La3BO3N2 [No. 62] | DFT-r2SCAN | mean net atomic charge of La from Bader analysis: 2.05 e | mean net atomic charge of B from Bader analysis: 2.20 e | mean net atomic charge of O from Bader analysis: -1.43 e | mean net atomic charge of N from Bader analysis: -2.02 e
Hf2Rh3Zn2 intermetallic [No. 12] | DFT-r2SCAN | interband imaginary permittivity ε″ at 3 eV: 13 | interband imaginary permittivity ε″ at 5 eV: 14
strontium zinc oxide Sr3ZnO4 [No. 65] | DFT-r2SCAN | main component Vzz of the EFG tensor at Zn: 8.59 ×10²¹ V/m² | asymmetry parameter of the electric field gradient at Zn: 0.30 | abs(CQ) for Zn: 25.3 MHz | highest Zn NQR frequency: 7.47 MHz
In2TeSe2 [No. 109] | r2SCAN + SOC | intrinsic Seebeck coefficient along the a axis at 900 K: -818 μV K⁻¹ | Seebeck coefficient Sc of the undoped material at 900 K: -865 μV K⁻¹
strontium calcium lanthanum telluride Sr2CaLaTe4 [No. 10] | DFT-r2SCAN | calculated density: 5.088 g/cm^3 | mean nearest-neighbour (NN) spacing: 3.251 angstrom | lattice constant a: 8.033 angstrom | b: 4.618 angstrom | lattice parameter c: 8.063 angstrom | lattice angle β of the conventional cell: 109.4 degrees
MnNi6In intermetallic [No. 123] | DFT-PBEsol | net magnetic moment μ: 0.63 μB per atom
lanthanum palladium platinum antimonide La2PdPt3Sb4 [No. 115] | DFT-r2SCAN | interband imaginary permittivity ε″ at 3 eV: 11 | interband imaginary permittivity ε″ at 5 eV: 7.3
K3ReS4 [Cmc21] | r2SCAN+rVV10 | E_hull: 27 meV atom⁻¹ | cohesive energy: 3.91 eV per atom | calculated density: 3.25 g/cm^3 | formation energy with SOC: -1.021 eV per atom
Ca2Hf7O16 [R-3], at 600 K | DFT-r2SCAN | κph ∥ a: 2.7 W m-1 K-1 | lattice contribution to the b-axis thermal conductivity: 2.7 W m-1 K-1 | LTC along the c-axis: 2.5 W m-1 K-1
ScZnSn intermetallic [No. 194] | DFT-r2SCAN | average atomic basin volume of scandium from Bader analysis: 12.7 Å3 | average atomic basin volume of zinc from Bader analysis: 18.0 Å3 | average atomic basin volume of tin from Bader analysis: 31.1 Å3
TiPt5Al intermetallic [No. 123] | DFT-r2SCAN | titanium 3d occupation number per atom: 2.7 | barycentre of the filled part of the Ti 3d band referenced to the Fermi energy: -2.84 eV | platinum 5d occupation number per atom: 9.0 | barycentre of the filled part of the Pt 5d band referenced to the Fermi energy: -3.44 eV | aluminum 3p occupation number per atom: 2.3 | barycentre of the filled part of the Al 3p band referenced to the Fermi energy: -3.87 eV
tantalum iron nitride Ta4Fe2N [No. 227] | DFT-r2SCAN | main component Vzz of the EFG tensor at Fe: -1.75 ×10²¹ V/m² | asymmetry parameter of the electric field gradient at Fe: 0.00 | main component Vzz of the EFG tensor at N: 0.11 ×10²¹ V/m² | asymmetry parameter of the electric field gradient at N: 0.00 | abs(CQ) for N: 0.055 MHz | highest N NQR frequency: 0.041 MHz
Ti2Nb3Al3 [Pmmm] | DFT-r2SCAN | heat of formation: -0.32 eV per atom
Mg2Sb3(BF4)4F9 [No. 143] | r2SCAN+rVV10 | calculated density: 3.61 g/cm^3 | E_hull (compound itself excluded from the hull): 35 meV atom⁻¹ | cohesive energy: 4.74 eV per atom
Mg2In [I4/mmm] | rSCAN | heat of formation: -0.08 eV per atom
ScZrPd4Ga2 intermetallic [No. 187] | DFT-r2SCAN | bare intraband plasma frequency ħω_p: 4.47 eV | smallest principal value of unscreened ħω_p: 3.21 eV | lowest plasmon energy: 12.94 eV | αs (opaque sample): 44 % | visible transmittance T_vis at a film thickness of 10 nm: 35 % | width of the hyperbolic frequency range: 0.00 eV
BeZnGe2As4 [No. 82] | r2SCANh | heat of formation: -0.24 eV per atom
chalcopyrite silver gallium selenide [No. 122] | OFR2 | elastic modulus C33: 70.8 GPa | elastic modulus C44: 19.0 GPa | elastic modulus C66: 27.5 GPa [measured: C33 70.7 GPa (inelastic neutron scattering), C44 21.2 GPa (inelastic neutron scattering), C66 24.7 GPa (inelastic neutron scattering)]
silicon phosphide [No. 160], 2D sheet, 1 layer | PBEsol+D3(BJ) | cleaving energy: 0.58 J m⁻²
Y5NiPb3 intermetallic [No. 193] | DFT-r2SCAN | interband imaginary permittivity ε″ at 0.5 eV: 49 | interband imaginary permittivity ε″ at 0.75 eV: 37 | interband imaginary permittivity ε″ at 1 eV: 22 | interband imaginary permittivity ε″ at 1.25 eV: 19 | interband imaginary permittivity ε″ at 1.5 eV: 18 | interband imaginary permittivity ε″ at 2 eV: 15
tetradymite-type Bi2Te2Se [No. 166] | r2SCAN+rVV10 | electron density-of-states effective mass: 0.13 m0 | conduction band effective density of states Nc at 300 K: 1.2e+18 cm⁻³ | energy separation to the next conduction band: 0.67 eV | hole mass: 0.25 m0 | DOS effective mass m*_DOS (holes): 0.23 m0 | VB effective density of states at 300 K: 2.8e+18 cm⁻³
chromium nickel phosphide Cr3NiP2 [No. 26] | DFT-r2SCAN | Cr 3d contribution to N(EF) in states per eV per Cr atom: 0.69 | Ni 3d contribution to N(EF) in states per eV per Ni atom: 0.35 | P 3p contribution to N(EF) in states per eV per P atom: 0.15
tetragonal silver(II) oxide | HSE06 + SOC | intrinsic a-axis conductivity per unit relaxation time (σa/τ) at T = 600 K: 0.0020 ×10¹⁸ per Ω m s | intrinsic a-axis conductivity per unit relaxation time (σa/τ) at T = 900 K: 0.064 ×10¹⁸ per Ω m s | ratio of c-axis electrical conductivity to relaxation time at 600 K without doping: 0.0052 ×10¹⁸ per Ω m s | ratio of c-axis electrical conductivity to relaxation time at 900 K without doping: 0.16 ×10¹⁸ per Ω m s
CaLa3Ga4 intermetallic [No. 123] | DFT-r2SCAN | Ca 3d contribution to N(EF) in states per eV per Ca atom: 0.36 | La 5d contribution to N(EF) in states per eV per La atom: 0.83 | La 4f contribution to N(EF) in states per eV per La atom: 0.11 | Ga 4s contribution to N(EF) in states per eV per Ga atom: 0.036 | Ga 4p contribution to N(EF) in states per eV per Ga atom: 0.44